| Formula | Symmetry | System | measured | Functional | Remark | Result |
|---|---|---|---|---|---|---|
| CaNbAl11 | C2/m | - | - | r2SCAN | - | bulk modulus K 87 GPa |
| LaCu2HgSi | I4mm | - | - | r2SCAN | - | lowest zone-center optical phonon frequency (negative if imaginary) 39.12 1/cm |
| tetragonal CaMg30NbO32 | P4/mmm | - | - | r2SCAN shifted to the HSE06 gap | - | ordinary refractive index at 589 nm 1.76; nc(589 nm) 1.79 |
| hexagonal GaTe | P6_3/mmc | - | GaTe (P63/mmc): smallest direct gap 1.45 eV (film, optical transmission) | HSE06 | - | calculated energy gap 0.90 eV |
| 2H-MoSe2 | - | Br_{Se} | - | r2SCAN+rVV10 with HSE06 band edges | - | E_ZPL (hole capture, initial charge 0) 1.03 eV; E_rel (h⁺ capture at q = 0) 0.10 eV; avg. phonon energy (h⁺ capture at q = 0) 26 meV; lower limit on the Huang–Rhys factor for hole capture by a center of charge 0 3.8; classical NMP hole-capture barrier (initial charge state 0) 2.17 eV; peak emission energy Eem for hole capture at charge 0 (if radiative) 0.93 eV |
| α-quartz SiO2 | P3221 | vacancy of Si next to interstitial Li | - | r2SCAN | the host may rearrange around v_Si–Li_i(-1); the host may rearrange around v_Si(-2) | complex binding energy for (v_{Si}–Li_{i})⁻ from v_{Si}²⁻ + Li_{i}⁺ (positive if bound) 3.94 eV |
| tetragonal MoCu8 | I4/mmm | - | - | SevenNet-0 (machine-learned potential) | - | lowest zone-center optical phonon frequency (negative if imaginary) -41.87 1/cm |
| amorphous silicon aluminum zirconium oxide (Al/(Si+Al+Zr) = 0.4, Zr/(Si+Al+Zr) = 0.07) | - | - | - | r2SCAN+rVV10 | a learned potential made the glass | electronic contribution to the dielectric constant 2.49; relative permittivity εr (static) 5.71 |